Crystal; Symmetry; Case; Functional; Remark; Result; measured
AgNiSbS3; P2_12_12_1; -; DFT-r2SCAN; -; "electron mass (along c) 1.2 m_e; electron mass (along a) 1.3 m_e; electron mass (along b) 1.6 m_e"; -
Si2Se; Cmcm; electrons; HSE06 with spin–orbit coupling; -; "Seebeck coefficient at 600 K (doping 1e+18 per cm³) -431 μV/K; Seebeck coefficient at 600 K (doping 1e+19 per cm³) -321 μV/K; Seebeck coefficient at 600 K (doping 1e+20 per cm³) -130 μV/K"; -
Ta5Co; Cmmm; -; DFT-r2SCAN; -; formation energy 0.00 eV per atom; -
W5Si3; I4/mcm; -; DFT-r2SCAN; -; "mean Bader basin volume (W) 15.0 Å³; mean Bader basin volume (Si) 13.1 Å³"; -
Mn3RhAl4; P2/m; -; DFT-r2SCAN; -; "elastic constant (C11) 237 GPa; elastic constant (C12) 71.1 GPa; elastic constant (C13) 6.3 GPa; elastic constant (C22) 214 GPa; elastic constant (C23) 66.1 GPa; elastic constant (C33) 249 GPa"; -
B1 TaC; -; (111) face, terminated by half a layer of Ta over C; DFT-r2SCAN; -; tensile surface stress averaged over directions 0.6 N/m; -
CsSrBiBr6; P312; (11-20) surface, 3.8 Å film; DFT-r2SCAN; -; surface ionization energy 6.57 eV; -
Hf3ZrC2Se2; P3m1; -; DFT-r2SCAN; -; bulk modulus 166 GPa; -
InCrF4; C2/m; -; DFT-HSE06; -; sizes of the largest moments within atomic spheres (Cr) 2.41 μB; -
C9H8BrNO; P-1; at 2 GPa; optPBE-vdW; -; computed band gap 2.73 eV; -
Rb3AuF7; P4/mbm; -; DFT-r2SCAN; -; "energy above hull 23 meV/atom; cohesive energy 3.27 eV/atom; density 4.83 g/cm³; formation energy with spin-orbit coupling -2.208 eV/atom"; -
SrCa7Mn6Cr2O23; P1; -; DFT-HSE06; -; "sizes of the largest moments within atomic spheres (Mn) 3.22 μB; sizes of the largest moments within atomic spheres (Cr) 2.36 μB"; -
AgPdO2; Pmmm; -; DFT-r2SCAN; -; "reflectance (450 nm) 21 %; reflectance (550 nm) 24 %; reflectance (633 nm) 34 %; reflectance (650 nm) 36 %"; -
RbKTl2Br3Cl; Pm; -; PET-MAD-S 1.6 (machine-learned potential); -; "shear modulus (Hill average) 6.99 GPa; Young's modulus (Hill average) 18.37 GPa; highest zone-centre vibration of the computed cell 122.7 cm⁻¹; energy of mixing from RbKTl2Cl4 and RbKTl2Br4 in the P2/m structure 3.884 meV/atom; Poisson's ratio (Hill average) 0.314; longitudinal speed of sound in a polycrystal 2.386 km/s"; -
C16 Zr2Ni; I4/mcm; -; HSEsol; -; net magnetic moment 0.00 μB per atom; -
Na2PdP2O7; C2/c; electrons as charge carriers; HSE06 with spin–orbit coupling; The electrons are so heavy that they may hop rather than move in bands, which the calculation assumes; "highest power factor over relaxation time (300 K) 8.6 ×10¹⁰ W/(m K² s); highest power factor over relaxation time (600 K) 8.7 ×10¹⁰ W/(m K² s); highest power factor over relaxation time (900 K) 7.9 ×10¹⁰ W/(m K² s)"; -
Mg2Zn3Ge; R-3m; -; DFT-r2SCAN; -; "reflectance (450 nm) 71 %; reflectance (550 nm) 75 %; reflectance (633 nm) 76 %; reflectance (650 nm) 76 %"; -
Ti2Ir5Ga; P4/mmm; (111) face; DFT-r2SCAN; -; surface energy 2.69 J/m²; -
Ca3BiN; P63/mmc; -; r²SCAN+rVV10; -; "field gradient Vzz (Ca) 3.54 ×10²¹ V/m²; field gradient's asymmetry (Ca) 0.05; quadrupole coupling size (Ca) 3.50 MHz; highest NQR line (Ca) 0.749 MHz; field gradient Vzz (Bi) 22.5 ×10²¹ V/m²; field gradient's asymmetry (Bi) 0.00"; -
Ni23B6; Fm-3m; -; DFT-PBEsol; the magnetic order is undecided; net magnetic moment 0.06 μB per atom; -
C4H10Cl2S2Zn; P2_1/c; -; r²SCAN+rVV10; -; volume 12.1 Å³ per atom; volume 12.70 Å³/atom (170 K, diffraction)
CaBe2As2; P-3m1; electrons as charge carriers; HSE06 with spin–orbit coupling; -; "highest power factor over relaxation time (300 K) 32 ×10¹⁰ W/(m K² s); highest power factor over relaxation time (600 K) 69 ×10¹⁰ W/(m K² s); highest power factor over relaxation time (900 K) 100 ×10¹⁰ W/(m K² s)"; -
WFe4Zn; F-43m; -; DFT-r2SCAN; -; "magnetisation 1.21 T; spin polarisation at Fermi level 28 %"; -
CsCdP; P-6m2; -; rSCAN; -; volume 32.6 Å³ per atom; -